Simulation summary

- Si(001)/TaSi<sub>2</sub>(10-10) heterointerface with Ge atoms occupying Si sites, 1.12×10¹⁴ per cm²: r2SCAN meta-GGA (remark: an idealized interface; this method failed its lab check) electron barrier 0.42 eV, hole barrier 0.36 eV
- orthorhombic Ca<sub>3</sub>SbAs [Pmmn, no. 59]: HSE06 + SOC undoped Seebeck coefficient (900 K) -142 μV/K
- monoclinic CsCN<sub>3</sub>O<sub>6</sub> (0 0 1) [P2<sub>1</sub>/c, no. 14], O (out of NO) termination above N (out of NO), O, NO, O, CsC, O, N, 2 O, N, O, CsC, O, NO, O, NO, NO and O, from the bulk band edges: HSE06 hybrid DFT surface ionization energy 7.65 eV
- tetragonal IrMgSc [I4mm, no. 107]: r2SCAN meta-GGA interband ε2 (3 eV) 14, interband ε2 (5 eV) 8.8
- LaAsO4 [I41/amd]: HSE06 hybrid DFT calculated band gap 6.10 eV
- trigonal MoW<sub>3</sub>Se<sub>6</sub>S<sub>2</sub> [P3m1, no. 156]: r2SCAN+rVV10 electrons per atom (filled shells, W 5d) 5.0, band centre from the valence band top (filled shells, W 5d) -3.43 eV, electrons per atom (filled shells, Mo 4d) 5.2, band centre from the valence band top (filled shells, Mo 4d) -3.03 eV, electrons per atom (filled shells, Se 4p) 4.2, band centre from the valence band top (filled shells, Se 4p) -3.63 eV
- rhombohedral Pd<sub>3</sub>Sr<sub>2</sub>O<sub>8</sub> [R-3m, no. 166], p-type carriers: r2SCAN + SOC (remark: The undoped crystal's own electrons and holes change the coefficient by 10 μV/K or more up to 10¹⁸ per cm³ at 600 K and up to 10¹⁹ at 900 K, and the second set's often at heavier doping and lower temperature too. Those values, of which some even have their sign reversed, hang on the gap, and on giving electrons and holes the same relaxation time. r2SCAN usually makes a gap too narrow. HSE06 gives these bands a gap of 2.35 eV) highest power factor over relaxation time (300 K) 7.1 ×10¹⁰ W/(m K² s), highest power factor over relaxation time (600 K) 13 ×10¹⁰ W/(m K² s), highest power factor over relaxation time (900 K) 16 ×10¹⁰ W/(m K² s)
- tetragonal Ti<sub>5</sub>Te<sub>4</sub> [I4/m, no. 87]: r2SCAN+rVV10 largest atomic moment 1.07 μB, magnetisation 0.00 T, size of the spin polarisation at Fermi level 0.00 %, lead of parallel spins over the best other order -27 meV per magnetic atom
- monoclinic Sc<sub>5</sub>Se<sub>5</sub>S (2 0 -1) [C2/m, no. 12]: r2SCAN meta-GGA surface energy 0.57 J/m²
- MnPd5S [P4/mmm]: r2SCAN + SOC magnetic anisotropy energy -0.22 meV per magnetic atom
- Sr2LaNbO6 [R-3], on the lattice of Ba2LaNbO6: r2SCAN meta-GGA mean distance to the nearest neighbour 2.176 Å, mean distance from the Sr site to its 9 nearest neighbours 2.914 Å
- FeScO3 [Pnma]: r2SCAN+U largest spin moment within a sphere 3.91 μB, mean spin splitting in the top 1 eV of filled states 0.031 eV, mean spin splitting in the bottom 1 eV of empty states 0.008 eV, best other order less best altermagnet 20 meV per magnetic atom; vs experiment: FeScO3 (R3c): ordered moment = 3.71 μB (for Fe, 5 K, neutron powder diffraction)
- Ba7Fe(BO3)6 [P-1]: r2SCAN meta-GGA formation energy -2.85 eV per atom
- orthorhombic CdLaCsTe<sub>3</sub> [Cmcm, no. 63]: r2SCAN+rVV10 and r2SCAN hole Frohlich coupling 1.93, hole polaron binding 32 meV, hole polaron mass 0.91 m_e, mean longitudinal polar phonon 17 meV
- monoclinic Al<sub>2</sub>Mg<sub>3</sub>N<sub>4</sub> [C2/c, no. 15]: HSE06 hybrid DFT volume 10.7 Å³ per atom
- cubic Cs<sub>2</sub>SiCl<sub>6</sub> [Fm-3m, no. 225]: HSE06 hybrid DFT calculated band gap 4.61 eV